Simulation summary

At the DFT-r2SCAN level, tetragonal ErFe₂Si₂ (I4/mmm, no. 139) (biaxial ε∥ = +1%, (001) plane) (remark: doubtful: the cell isn't fully relaxed) shows a total magnetic moment per atom of 0.96 μ_B/atom.
According to r²SCAN+U, Li2MnP4O12 (Pnma) (remark: has imaginary modes; without LO-TO splitting) has a top zone-centre optical mode of 1349 cm-1.
At the DFT-r2SCAN level, tetragonal LaSc₂Mg (P4mm, no. 99) shows a compression modulus of 43 GPa.
At the r²SCAN+rVV10 level, cubic Fr₂LiGdBr₆ (Fm3̄m, no. 225) shows an electron DOS effective mass of 27 m_e, a 300 K effective density of conduction-band states NC of 3.4e+21 cm⁻³, an energy offset of the next same-spin conduction band of 0.05 eV, an energy separation to the opposite-spin conduction band minimum of 0.93 eV, a hole effective mass mh* of 1.7 m_e and a valence band DOS mass of 6.5 m_e.
According to r²SCAN+rVV10, triclinic TlInP₂Se₆ (P1̄, no. 2) has a B/G ratio of 1.78, a longitudinal sound velocity of 2.72 km s⁻¹, a transverse acoustic velocity of 1.54 km s⁻¹, a Debye velocity of 1.71 km s⁻¹, a θD of 171 K and a minimum phonon thermal conductivity of 0.36 W/(m K).
At the r²SCAN+rVV10 level, tetragonal Sr₄GaP₄ (P4₂/nmc, no. 137) shows an ε2^inter(0.5 eV) of 17, an ε2^inter(0.75 eV) of 6.5, an ε2^inter(1 eV) of 3.3, an ε2^inter(1.25 eV) of 1.5, an ε2^inter(1.5 eV) of 1.3 and an ε2^inter(2 eV) of 2.4.
At the DFT-r2SCAN level, Sc3RuRh2Ge3 (Amm2) shows a real part of the dielectric function at 633 nm of 5.3 and an imaginary part of the dielectric function at 633 nm of 13.
At the DFT-r2SCAN level, ScMgB (R-3m) shows a mean Sc Bader volume of 13.2 Å^3, a mean Mg Bader volume of 25.3 Å^3 and a mean B Bader volume of 11.8 Å^3.
At the DFT-HSE06 level, BeZn2SeTe2 (P63mc) shows a calculated energy gap of 1.79 eV.
At the r²SCAN+U+rVV10 level, Cu(NO3)2 (P21/c) shows an atomic volume of 12.0 Å³/atom. Measurements on Cu(NO3)2 (Pmn21) find a volume of 12.92 Å³/atom (diffraction).
At the r²SCAN+D3(BJ) level, orthorhombic TiW₂MoSi₈ (Pmmm, no. 47) shows an atomic volume of 13.3 Å³/atom.
At the DFT-r2SCAN level, monoclinic Ba(BF₄)₂ (C2/m, no. 12) shows an rms vibrational amplitude of Ba in the a direction at 298 K of 0.115 angstrom, a Ba rms displacement from equilibrium along b, ⟨u_b²⟩^(1/2), at 298 K of 0.107 angstrom, a Ba c-axis RMS displacement at 298 K of 0.125 angstrom, an rms vibrational amplitude of B in the a direction at 298 K of 0.116 angstrom, a B rms displacement from equilibrium along b, ⟨u_b²⟩^(1/2), at 298 K of 0.112 angstrom and a B c-axis RMS displacement at 298 K of 0.125 angstrom.